| Compound | Space group | System | Functional | Remark | Result | measured |
|---|---|---|---|---|---|---|
| KBiZrS4 | P-1 | - | r2SCAN+rVV10 | - | density 3.96 g/cm³; cohesive energy 4.44 eV/atom | - |
| CuISe2Si | #31 | - | r2SCAN+D4 | - | volume 26 Å³/atom | - |
| LiO3Sb | #148 | - | DFT-HSE06 | - | formation energy -1.7 eV/atom | - |
| SnS grown in a hydrogen ambient (10^0 bar, 480 °C, anion share 1) with Na at a doping level of 10^18.75 cm⁻³ | - | - | r2SCAN | hydrogen from H2 or its compound with the anion, whichever gives it the lower chemical potential | log10 of the holes per cm³ 20.00; acceptor level 0.00141 eV; log10 of the compensating charge per cm³ 13; supersaturation -0.378 eV | - |
| B2BaF2O3 | #4 | - | DD-r2SCANH with spin-orbit coupling | - | computed band gap 11.1 eV | - |
| In2SSe | #186 | freestanding sheet, 1 layer | DFT (LDA) | doubtful | surface electron affinity 5.0 eV | - |
| BrOTl3 | #194 | - | r2SCAN+rVV10 | - | formation energy -0.8 eV/atom | - |
| CdZn2SSe2 | I-4m2 | - | PET-OMat-S (machine-learned potential) | - | lowest optical phonon at the zone centre (negative if imaginary) 49.51 cm⁻¹ | - |
| TiH2 | P42/mnm | - | DFT-r2SCAN | - | formation energy -0.3 eV/atom | TiH2 (Fm-3m): formation enthalpy -144.4 kJ/mol (powder, experimental value quoted from a compilation) |
| Ca3YNi6 intermetallic | #10 | - | DFT-r2SCAN | - | density 5.30 g/cm³; energy above competing phases 37 meV/atom; cohesive energy 4.00 eV/atom; states at Fermi level 0.60 per eV per atom | - |
| NaAgI2 | I-42d | - | r2SCAN+rVV10 | - | volume 39 Å³/atom | - |
| BiSbSe3 | #160 | - | r2SCAN+D3(BJ) | - | computed smallest direct gap 0.495 eV | - |
| CuAg3Br4 (copper silver bromide) | #221 | - | DFT-PBEsol | doubtful: the cell and its end members may not have kept one structure | energy of mixing from AgBr and CuBr in the Fm-3m structure 30.66 meV/atom | - |
| γ-CMo | #187 | -1.5% uniaxial strain along [11-20] | DFT-PBE | - | density of states within about 0.2 eV of the Fermi level 0.212 states/eV per atom; mean Fermi velocity 5.596 10⁵ m/s; Drude plasma energy (mean over directions) 4.157 eV; resistivity times mean free path, ρλ (mean over directions) 16.75 10⁻¹⁶ Ω m²; energy relative to the unstrained cell 4.219 meV/atom; uniaxial stress, positive in tension -8.445 GPa | - |
| zinc-blende AlP | F-43m | - | HSE06, on the structure from r2SCAN+rVV10 | - | electronic permittivity in HSE06 7.21 | electronic permittivity 7.5 (zinc-blende) |
| AgCu2TaS4 | P-42m | - | r2SCAN+rVV10 | - | largest Brillouin figure n⁷p²/ρv 1515.4 10⁻⁹ m² s/kg; change of the mean refractive index with pressure 30.15 10⁻³ per GPa; largest stress-optic coefficient 37.4 per TPa; largest acousto-optic figure of merit for longitudinal sound 42.69 10⁻¹⁵ s³/kg | - |
| Br5Cs6F7V2 | #38 | - | r2SCAN+U | the magnetic order is undecided | magnetic moment 0.2 μB/atom | - |
| RbMgI3 (rubidium magnesium iodide) | #194 | - | r2SCAN+rVV10 | - | computed band gap 3.4 eV | - |
| NaW2O2Br6 | Immm | - | optB86b-vdW | - | density 5.83 g/cm³; energy above competing phases -40 meV/atom; states at Fermi level 0.17 per eV per atom | - |
| BHO2 | #7 | - | DFT-r2SCAN | - | density 2.67 g/cm³; cohesive energy 5.50 eV/atom | BHO2 (cubic, P-43n): density 2.486 g/cm³ (298 K) |
| WS3 (tungsten sulfide) | #130 | freestanding sheet, 2 layers | r2SCAN+D3(BJ) | - | cleavage energy 0.4 J/m2 | - |
| LiMgCd intermetallic | #107 | - | DFT-r2SCAN | - | share of sunlight that a flat surface absorbs 25 %; plasmonic quality −ε1/ε2 at 350 nm 2.17; reflectance at 350 nm 78 %; transmittance of daylight through a film 10 nm thick 17 %; contrast of the reflectance between polarisations at 350 nm 1 points | - |
| L21 AlHfPd2 | - | at 16 GPa | PET-OMAD-S (machine-learned potential) | without LO-TO splitting | highest zone-center phonon 284 cm-1 | - |
| Sr2ZnZrO5 (strontium zinc zirconium oxide) | #46 | - | DFT-r2SCAN | - | formation energy -3.0 eV/atom | - |
| MoO8SiSm2 | #82 | - | DFT-r2SCAN | - | density 6.25 g/cm³; energy above competing phases -2 meV/atom | - |
| BrGeI | #59 | - | DFT-HSE06 | - | computed band gap 1.9 eV | - |
| CdHgZnTe3 | P3m1 | - | DFT-PBEsol | - | shear modulus (Hill average) 16.49 GPa; Young's modulus (Hill average) 44.00 GPa; elastic constant C11 68.67 GPa; elastic constant C12 32.15 GPa; elastic constant C13 29.69 GPa | - |
| L12 Al3Sc | - | -3% biaxial strain in the (110) plane | PET-OMAD-S (machine-learned potential) | - | volume 16 Å³/atom | - |
| TlBiSe2 | I4/mcm | - | PET-OMAD-S (machine-learned potential) | without LO-TO splitting | highest zone-center phonon 142 cm-1 | - |
| TiFeBe2Ge (titanium iron beryllium germanide) | #139 | - | DFT-r2SCAN | - | density 5.41 g/cm³; energy above competing phases 117 meV/atom; cohesive energy 4.45 eV/atom; states at Fermi level 0.31 per eV per atom | - |
| PaNi5 | F-43m | - | DFT-r2SCAN | - | magnetic moment 0.1 μB/atom | - |
| B3Co2Ta3Te | #12 | - | r2SCAN+rVV10 | - | density 11.35 g/cm³; energy above competing phases 121 meV/atom; cohesive energy 6.79 eV/atom; states at Fermi level 0.48 per eV per atom | - |